Cadmium (Cd)
Atomic electron affinity: no stable anion

Indium (In)
Atomic electron affinity: 0.38 eV

Tin (Sn)
Atomic electron affinity: 1.11 eV

Antimony (Sb)
Atomic electron affinity: 1.05 eV

Tellurium (Te)
Atomic electron affinity: 1.97 eV

Iodine (I)
Atomic electron affinity: 3.06 eV